Task: estimate the G₀W₀@r2SCAN (with r2SCAN's spin-orbit coupling added) result for W3Te2Se4 [Cmcm].
Answer: calculated minimum direct band gap (G0W0+SOC) 1.49 eV and calculated G₀W₀+SOC gap difference E_g(direct) − E_g(fundamental) 0.39 eV

Q: What does WC give for Mg3Ga3Si2TaO14 [P321] (remark: doubtful: it includes the strain energy of another functional's geometry)?
A: The formation energy from the elements is -2.44 eV/atom.

Task: estimate the MS1 result for a neutral P vacancy (next to 4 Ga) in Ga3AlP4 [I212121] (32-atom cell, from the pure elements) (remark: doubtful: it includes the strain energy of another functional's geometry).
Answer: E_f 3.77 eV

Q: What does r2SCAN + spin-orbit coupling give for holes in Y2MgGe2 [P4/mbm] (remark: The undoped crystal's own electrons and holes change the coefficient by 10 μV/K or more up to 10²¹ per cm³ at 300 K, up to 10²¹ at 600 K and up to 10²¹ at 900 K, and the second set's often at heavier doping and lower temperature too. Those values hang on the overlap, and on giving electrons and holes the same relaxation time. r2SCAN can close a real gap. HSE06 gives these bands no gap)?
A: The (S²σ/τ)_max at room temperature is 0.070 ×10¹⁰ W/(m K² s), the (S²σ/τ)_max at T = 600 K is 0.28 ×10¹⁰ W/(m K² s) and the (S²σ/τ)_max at T = 900 K is 0.69 ×10¹⁰ W/(m K² s).

Task: estimate the r²SCAN result for VCo6Ga5 [Cmmm].
Answer: magnetic moment per atom 0.00 Bohr magnetons per atom

Task: estimate the r2SCAN+rVV10 result for ZrF [R-3m].
Answer: position of the reflectivity dip 540 nm and dip reflectance 32 %

Task: estimate the r²SCAN result for a dilute Cu solute in TiCoAs [Pnma] (remark: it replaces Co; with a chemical potential of -0.17 eV for the replaced atom).
Answer: solution energy E_sol (elemental solute reference) 0.70 eV

Task: estimate the r2SCAN+rVV10 shifted to the HSE06 gap result for K3AcPu2S6 [C2/m].
Answer: calculated E_onset − E_g 0.47 eV, direct absorption onset at α = 10 μm⁻¹ 3.84 eV, absorption coefficient at 589 nm from direct transitions 0.00 per μm and theoretical maximum power conversion efficiency of a 0.5 μm thick solar cell from direct absorption 7.2 %

Q: What does r2SCAN with HSE06 band edges give for largely disordered Ca3W on amorphous ZrO2 with 7 O/nm² between them (remark: a learned potential made the glass; doubtful)?
A: The p-type barrier height is 4.373 eV.

Task: estimate the r²SCAN result for BaInOsO6 [P312].
Answer: Os 5d electron count per atom (filled states) 4.8, osmium 5d band centre (filled states only, valence band top at zero) -6.25 eV, O 2p electron count per atom (filled states) 4.9 and oxygen 2p band centre (filled states only, valence band top at zero) -3.57 eV

Q: What does r2SCAN with HSE06 band edges give for Si substituting for vanadium (Si_V) in ScVO2(SeO3)2 [P21/c]?
A: The E(+1/0) - E_VBM is 1.07 eV, the E_CBM - E(+1/0) is 2.88 eV, the E(0/-1) - E_VBM is 1.93 eV and the E_CBM - E(0/-1) is 2.03 eV.

Q: What does PET-MAD-S 1.6 (machine-learned potential) give for TaPdGe [P63mc]?
A: The lowest ω_opt(Γ) (< 0 if imaginary) is 68.83 1/cm.

Task: estimate the r²SCAN result for the (110) face of MnFeSi2 [P21].
Answer: surface energy σ 1.84 J m-2

Task: estimate the r²SCAN result for BaNi2In9 [P6/mmm].
Answer: Ba 5p electron count per atom (filled states) 6.0, band center ε_5p − E_F of occupied Ba states -14.84 eV, Ni 3d electron count per atom (filled states) 8.9, band center ε_3d − E_F of occupied Ni states -2.24 eV, In 5s electron count per atom (filled states) 1.2 and band center ε_5s − E_F of occupied In states -5.66 eV

Task: estimate the r²SCAN result for YPt9In2 [P4/mmm].
Answer: DOS at E_F 0.73 per eV per atom

Q: What does r²SCAN give for Sc4MgC2Te [P-6m2]?
A: The average Bader volume of Sc is 11.9 Å³, the average Bader volume of Mg is 35.0 Å³, the average Bader volume of C is 19.4 Å³ and the average Bader volume of Te is 30.4 Å³.

Task: estimate the r2SCAN+rVV10 result for C4H6AgN3 [I-42d].
Answer: in-plane (ab) electron effective mass 7.7 m_e and electron effective mass m_e* along the c direction 1.9 m_e

Task: estimate the r²SCAN result for Ni2CuAl2 [C2/c].
Answer: spectral extent of optical hyperbolicity 0.00 eV and average interband ε₂ between 800 and 2500 nm 41

Task: estimate the r²SCAN result for Ta2NbW3C3 [P3m1].
Answer: electrical resistivity at 300 K 13.4 μΩ-cm

Q: What does evGW0@r2SCAN give for AuNCO [Cmcm]?
A: The calculated band gap is 2.19 eV.

Task: estimate the r2SCAN+rVV10 result for InSe [P63mc] (temperature: 300).
Answer: c-axis lattice thermal conductivity at room temperature from the Boltzmann transport equation with r2SCAN 1.08 W/mK
In the lab, InSe (R3m) shows a thermal conductivity of 0.76 W/(m K) (along c, 295 K, time-domain thermoreflectance).

Q: What does r2SCAN+U give for FePdPt2O6 [Cmmm] (temperature: 300 K)?
A: The median heat-carrier speed in the most thermally conductive direction is 2.7 km s⁻¹ and the median lifetime of the phonons responsible for heat conduction along the easiest heat-flow direction is 25 ps.

Task: estimate the r²SCAN result for Gd3Y13O24 [P1] (remark: the magnetic order is undecided).
Answer: maximum magnetic moment on an individual atom 6.85 μ_B, J_s 0.14 T and E(lowest non-FM order) − E(FM) -2 meV per magnetic atom

Q: What does PET-OMAD-S (machine-learned potential) give for Sn4GeC3 [Cm]?
A: The formation energy from the elements is 0.71 eV/atom.